When Bi12GeO20 (body-centred cubic, I23, Z = 2) is measured, the unit-cell volume is 1044 Å³.
Researchers measured Ag(Mo3S4)2 (R-3, hexagonal axes, Z = 3, powder, diffraction) and found that its unit-cell volume is 812.2 Å³.
Researchers measured Ag3AuS2 (P4132, 48 atoms per cell, diffraction) and found that its unit-cell volume is 918.3 Å³.
Researchers measured ThGeO4 (zircon, I41/amd, Z = 4, powder, 1273 K, X-ray diffraction) and found that its unit-cell volume is 346.9 Å³.
When NiCr2O4 (spinel, Fd-3m, Z = 8, X-ray diffraction) is measured, the unit-cell volume is 575.3 Å³.
Researchers measured Al3Ge2NiY3 (ordered Fe2P-type variant, P-62m, Z = 1) and found that its unit-cell volume is 173.8 Å³.
When Li2Se (Fm-3m, Z = 4, 295 K) is measured, the unit-cell volume is 217.8 Å³.
Researchers measured Gd2AlGe2 (C2/c, 20 atoms per cell, diffraction) and found that its unit-cell volume is 432.4 Å³.
Researchers measured C5H6O2N3Cl (P-1, 34 atoms per cell, 100 K, diffraction) and found that its unit-cell volume is 355.2 Å³.
Researchers measured Sr3V2O8 (R-3m, hexagonal axes, 39 atoms per cell, powder X-ray diffraction) and found that its unit-cell volume is 550.1 Å³.
When BaYFe2O5 (Pmma, Z = 2, diffraction) is measured, the unit-cell volume is 233.3 Å³.
When NaTbSe2 (α-NaFeO2 type, R-3m, 12 atoms per cell, hexagonal axes) is measured, the unit-cell volume is 309 Å³.
Researchers measured TiF3 (VF3 type, R-3c, hexagonal axes, Z = 6) and found that its unit-cell volume is 347.6 Å³.
When Cs2CuCl4 (orthorhombic, Pnma, 28 atoms per cell, single crystal, 0.3 K, Pnma setting, diffraction) is measured, the unit-cell volume is 885 Å³.
When KBH4 (cubic, F-43m, 24 atoms per cell) is measured, the unit-cell volume is 304.6 Å³.
When MnS (zincblende, F-43m, 8 atoms per cell, red form) is measured, the unit-cell volume is 176.6 Å³.
When CoFeTiAl (Y structure, F-43m, 16 atoms per cell, powder, 300 K, XRD Rietveld refinement) is measured, the unit-cell volume is 200.3 Å³.
When YbCr(BO3)2 (dolomite-type, R-3, hexagonal axes, 30 atoms per cell, 300 K, hexagonal setting, powder XRD) is measured, the unit-cell volume is 300.7 Å³.
Researchers measured Cs2AgBiBr6 (cubic double perovskite, Fm-3m, 40 atoms per cell, single crystal, single-crystal X-ray diffraction) and found that its unit-cell volume is 1431 Å³.
Researchers measured HoCr2Si2 (I4/mmm, Z = 2, diffraction) and found that its unit-cell volume is 160.7 Å³.
Researchers measured WBe2 (C14, P63/mmc, 12 atoms per cell) and found that its unit-cell volume is 124.8 Å³.
Researchers measured CoSn2 (C16, I4/mcm, Z = 4) and found that its unit-cell volume is 220.9 Å³.
When FeS2 (pyrite, Pa-3, 12 atoms per cell) is measured, the unit-cell volume is 160.1 Å³.
Researchers measured B2W (P63/mmc, 12 atoms per cell, X-ray diffraction) and found that its unit-cell volume is 107 Å³.